Computed values

InGaAlN3 (Cm) | TM (remark: doubtful) | hole eff. mass (directional harmonic avg.): 0.403 m₀
ZrTi2Pt4Sb4 (I-42m), holes | HSE06 + SOC | peak relaxation-time-normalized power factor at 300 K: 18 ×10¹⁰ W/(m K² s) | peak relaxation-time-normalized power factor at 600 K: 41 ×10¹⁰ W/(m K² s) | peak relaxation-time-normalized power factor at 900 K: 55 ×10¹⁰ W/(m K² s)
Hf5TaRu4 (P4/mmm) | DFT (r2SCAN) | R at λ = 450 nm: 46 % | R at λ = 550 nm: 51 % | R at λ = 633 nm: 55 % | R at λ = 650 nm: 55 %
luzonite-type InGa3N4, Sn replacing In | r2SCAN with HSE06 band edges (remark: further charges may be stable) | charge-state transition level (1+/0) referenced to the VBM: 2.13 eV | donor ionization energy (1+/0): 0.02 eV
Pd3Pb2As (#36) | DFT (r2SCAN) | Pd 4d contribution to N(EF) in states per eV per Pd atom: 0.19 | Pb 6s contribution to N(EF) in states per eV per Pb atom: 0.076 | Pb 6p contribution to N(EF) in states per eV per Pb atom: 0.30 | As 4s contribution to N(EF) in states per eV per As atom: 0.037 | As 4p contribution to N(EF) in states per eV per As atom: 0.31
Pd8Ge2P (#12) | DFT (r2SCAN) | ρλ figure of merit along the worst transport axis: 24.0 ×10⁻¹⁶ Ω m²
Ba2Pd6BAs (#166) | DFT (r2SCAN) | Pd–B nearest-neighbor distance: 2.12 Å | Pd–As nearest-neighbor distance: 2.62 Å | Ba–Pd nearest-neighbor distance: 3.19 Å
Y8C3O2 (#12) | DFT (r2SCAN) | ε2 at 0.5 eV excluding the intraband (Drude) term: 22 | ε2 at 0.75 eV excluding the intraband (Drude) term: 13 | ε2 at 1 eV excluding the intraband (Drude) term: 12 | ε2 at 1.25 eV excluding the intraband (Drude) term: 10 | ε2 at 1.5 eV excluding the intraband (Drude) term: 7.1 | ε2 at 2 eV excluding the intraband (Drude) term: 10
Cu2MgTe3 (P21/m) | r2SCAN+rVV10 | colour parameter L*: 71 | CIELAB a*: -1 | colour coordinate b*: 17 | metric chroma C*ab: 17
YNi2Si2 (#139) | DFT (PBEsol) | lowest zone-center optical phonon frequency (negative if imaginary): 140.6 1/cm
NiBi3Te (#11) | r2SCAN+rVV10 | total DOS at the Fermi energy calculated with SOC: 0.40 per eV per atom
Ta6RuGa (#200) | DFT (r2SCAN) | ε2 at 0.5 eV excluding the intraband (Drude) term: 81 | ε2 at 0.75 eV excluding the intraband (Drude) term: 59 | ε2 at 1 eV excluding the intraband (Drude) term: 47 | ε2 at 1.25 eV excluding the intraband (Drude) term: 47 | ε2 at 1.5 eV excluding the intraband (Drude) term: 50 | ε2 at 2 eV excluding the intraband (Drude) term: 39
cubic Sc2O3 (#206), Ru at an interstitial site, at the defect's most favorable μ limit | r2SCAN with HSE06 band edges (remark: further charges may be stable) | formation energy E_f of the defect with charge +4 for a Fermi level at the top of the valence band: -4.05 eV | formation energy E_f of the defect with charge +3 for a Fermi level at the top of the valence band: -3.48 eV | formation energy E_f of the defect with charge 0 for a Fermi level at the top of the valence band: 6.30 eV
GaAl2Te3 (#12) | r2SCAN+rVV10 | Ga–Al nearest-neighbor distance: 2.47 Å | smallest aluminum–aluminum separation d_min: 2.55 Å | Al–Te nearest-neighbor distance: 2.63 Å
NiAuZn2 (#139) | DFT (r2SCAN) | unscreened plasma energy of the conduction electrons: 7.33 eV | lowest principal unscreened plasma frequency: 6.31 eV | lowest-energy plasmon: 12.32 eV | LSPR quality factor −ε′/ε″ (λ = 633 nm): 0.40 | solar absorptance at zero transmittance: 34 % | VLT (10 nm film): 34 %
Fr2YAgCl6 (Fm-3m) | r2SCAN+rVV10 | convex hull distance ΔE_hull: 0.0 meV per atom | volumetric mass density: 4.67 g/cm^3 | heat of formation with spin-orbit effects included: -2.213 eV per atom
Th3Sb4 (#220) | HSE06 + SOC | relaxation-time-normalized electrical conductivity of the undoped crystal at 300 K: 0.64 ×10¹⁸ per Ω m s | relaxation-time-normalized electrical conductivity of the undoped crystal at 600 K: 3.1 ×10¹⁸ per Ω m s | relaxation-time-normalized electrical conductivity of the undoped crystal at 900 K: 6.5 ×10¹⁸ per Ω m s
In2GaF8 (#12) | DFT (r2SCAN) | DOS(EF): 0.093 per eV per atom
amorphous Zr71Ta29 oxide | r2SCAN+rVV10 (remark: a learned potential made the glass; this method failed its lab check; its conductivities tend to be low) | harmonic (Allen-Feldman) thermal conductivity at 100 K: 0.438 W/mK | harmonic (Allen-Feldman) thermal conductivity at 150 K: 0.618 W/mK | harmonic (Allen-Feldman) thermal conductivity at 200 K: 0.749 W/mK | harmonic (Allen-Feldman) thermal conductivity at 250 K: 0.843 W/mK | harmonic (Allen-Feldman) thermal conductivity at 400 K: 0.994 W/mK | harmonic (Allen-Feldman) thermal conductivity at 500 K: 1.04 W/mK
robinsonite (Pb4Sb6S13) | r2SCAN+rVV10 | me*[010]: 0.20 m₀ | me* at 7° from a: 0.78 m₀ | me* at 7° from the ab-plane normal: 1.6 m₀
HoTiFe8Co3 (#44), (100) surface plane | DFT (r2SCAN) | surface energy: 2.20 J/m²
Si2N2O(110) grown on cubic HfO2(110) | r2SCAN+rVV10 | work of separation W_sep: 2.40 J/m² | minimum interfacial distance: 1.65 Å | interface dipole Δ: 2.48 eV
ZrNi4Ir (F-43m) | r2SCAN + SOC | spin-only saturation magnetization μ₀M_s: 0.26 T
PrEuTiO4 (#2) | r2SCAN+U (remark: 4f moments left out) | net magnetization: 1.14 μB per atom
Mg2PuOsO8 (#65) | DFT (r2SCAN) | hole mass parallel to the c-axis: 1.3 m₀ | hole effective mass along the b axis: 7.9 m₀ | mh* along a: 8.5 m₀
Ba2Zr3O8 (C2/m), neutral Li interstitial, 26-atom cell, from the pure elements | DFT (PBEsol) | formation energy: 0.82 eV
YFe2Ga2C (#123), under biaxial strain of -1.5% in the (001) plane | hybrid DFT (HSE06) | electronic DOS in a window of about ±0.2 eV centered on the Fermi energy: 0.277 states/eV per atom | E_strain: 8.348 meV per atom | direction-averaged in-plane stress σip (positive for tension): -6.825 GPa
AgRu7 (#123) | DFT (PBEsol) (remark: without LO-TO splitting) | highest phonon wavenumber at q = 0 (without LO–TO splitting): 245 1/cm
Al2Se3 (#156) | r2SCAN+D3(BJ) | mean atomic volume: 22.8 A^3/atom; vs lab value: Al2Se3 (Cc): volume = 24.63 Å³/atom (diffraction)
ScAlCl6 (#5) | TASK | hole eff. mass (directional harmonic avg.): 1.874 m₀
ZrTiS6 (#6) | r2SCAN and r2SCAN+rVV10 (remark: signs depend on the cell's orientation) | r11: 0.14 pm/V | r31: -0.07 pm/V | r53: -0.02 pm/V | r21: 0.02 pm/V
C5H4MnN2O5 (P21) | hybrid DFT (HSE06) | calculated smallest direct gap: 3.55 eV